O12 Os3 Rb2 Ta1 (space group R-3m, No. 166) by r2SCAN meta-GGA => cohesive energy with spin-orbit coupling 5.40 eV/atom
Ba3 P6 Si4 (space group P21/m, No. 11), conduction-band electrons by HSE06+SOC => highest power factor over relaxation time (300 K) 5.9 ×10¹⁰ W/(m K² s), highest power factor over relaxation time (600 K) 17 ×10¹⁰ W/(m K² s), highest power factor over relaxation time (900 K) 29 ×10¹⁰ W/(m K² s)
Be4 Se5 Zn1 (space group P21, No. 4), lithium substitutional on beryllium by r²SCAN+rVV10, against HSE06's band edges => defect's deepest level, from the nearer band edge 0.37 eV, dopant acceptor level above the valence-band top 0.37 eV
γ-germanium nitride, carbon substitutional on nitrogen by r²SCAN with HSE06 band edges => emission width at 300 K (electron capture at charge 0) 0.51 eV
C40 CrSi2 (space group P6222), at 600 K by r2SCAN meta-GGA => median free path (heat carriers) 15 nm, median speed (heat carriers) 4.7 km/s, median lifetime (heat carriers) 3.8 ps
Sr3PuO6 (space group R-3) by r2SCAN meta-GGA => net moment 0.20 μB per atom
W5Rh (space group P4/mmm) by r2SCAN meta-GGA (remark: doubtful) => bulk modulus 305 GPa
Ag1 Au1 Br6 Rb1 (space group P1, No. 1) by r²SCAN+rVV10 => hole mass (at 16° from [10−1]) 1.9 m_e, hole mass (at 7° from [110]) 6.0 m_e, hole mass (at 7° from [1−11]) 21 m_e
diamond cubic Si (space group Fd-3m) by r²SCAN+rVV10 => density 2.32 g/cm³, energy above competing phases 0 meV/atom, cohesive energy 4.82 eV/atom [experiment: density 2.33 g/cm³ (cubic, 298 K), cohesive energy 4.63 eV per atom (diamond structure)]
C4 N1 Zr5 (space group R-3m, No. 166) by PBEsol, harmonic => lowest optical phonon at Γ (negative if imaginary) by PBEsol 107 cm⁻¹, highest phonon at Γ without the LO shift by PBEsol 656 cm⁻¹, lowest phonon among the waves that double the cell (negative if imaginary) by PBEsol 61 cm⁻¹, most imaginary phonon (negative, or 0 if there is none) by PBEsol 0 cm⁻¹, top of the phonon spectrum by PBEsol 667 cm⁻¹, mean phonon frequency by PBEsol 371 cm⁻¹
Rb2SrThS4 (space group P2/m), Y on Th's site by r²SCAN+rVV10 with HSE06 band edges => zero phonon line (electron capture at charge 0) 2.34 eV, relaxation energy (electron capture at charge 0) 0.63 eV, mean phonon energy (electron capture at charge 0) 22 meV, lower bound on the Huang Rhys factor (electron capture at charge 0) 28.2, classical barrier to nonradiative capture (electron capture at charge 0) 1.16 eV, emission peak if radiative (electron capture at charge 0) 1.71 eV
Hf1 Se4 Ta1 (space group C2/m, No. 12) by r²SCAN+rVV10 => permittivity at 633 nm (ε1) 3.1, permittivity at 633 nm (ε2) 11
umangite (Cu3Se2) by r2SCAN meta-GGA => calculated band gap 0.00 eV
ZrPdPtZn (space group F-43m) by r2SCAN meta-GGA => permittivity at 633 nm (ε1) -2.2, permittivity at 633 nm (ε2) 8.7
Cr1 Ru1 Ta2 (space group Fm-3m, No. 225) by MACE-MPA-0 (machine-learned potential) (remark: without LO-TO splitting) => top optical phonon 258 cm⁻¹
Ni2 Ti1 (space group Fd-3m, No. 227) by EAM (force field) => longitudinal speed of sound in a polycrystal 5.726 km/s, transverse speed of sound in a polycrystal 3.072 km/s, elastic Debye temperature 436.0 K
La7Ir2Te2 (space group Imm2) by r2SCAN meta-GGA => log moment slope with log volume 7.12, hydrostatic bulk modulus 46.3 GPa
Mg2 N8 Si5 (space group Cc, No. 9), conduction-band electrons by r²SCAN+SOC => Seebeck coefficient at 600 K (doping 1e+18 per cm³) -476 μV/K, Seebeck coefficient at 600 K (doping 1e+19 per cm³) -282 μV/K, Seebeck coefficient at 600 K (doping 1e+20 per cm³) -113 μV/K
Ag1 Al1 Mg2 Se4 (space group I-42m, No. 121) by r²SCAN+rVV10 and r²SCAN => largest shear thickness coupling k2 3.5 %, largest clamped film e31f 0.25 C/m², largest harvesting figure 1.0 GPa
Se8 Sr1 Zr4 (space group R-3m, No. 166) by r²SCAN+rVV10 => energy of formation -1.70 eV per atom
KLiS (space group P4/nmm) by AFQMC on cohesion (against r²SCAN+rVV10) => correction by AFQMC to the cohesive energy -0.04 eV per atom
α-NaFeO2-type SrHfN2 (space group R-3m), interstitial Hf by HSE06 hybrid DFT (remark: further charges may be stable) => transition level above valence band (+1/0) 1.19 eV, transition level below conduction band (+1/0) 0.00 eV
LaOS (space group Cmce), electrons by HSE06+SOC => Seebeck coefficient at 900 K (doping 1e+18 per cm³) -785 μV/K, Seebeck coefficient at 900 K (doping 1e+19 per cm³) -586 μV/K, Seebeck coefficient at 900 K (doping 1e+20 per cm³) -388 μV/K, Seebeck coefficient at 900 K (doping 1e+21 per cm³) -189 μV/K
wolframite-type MgWO4 (space group P2/c) by HSE06 hybrid DFT => bulk modulus 146 GPa [experiment: bulk modulus 144 GPa (single crystal, high-pressure single-crystal diffraction of Macavei and Schulz)]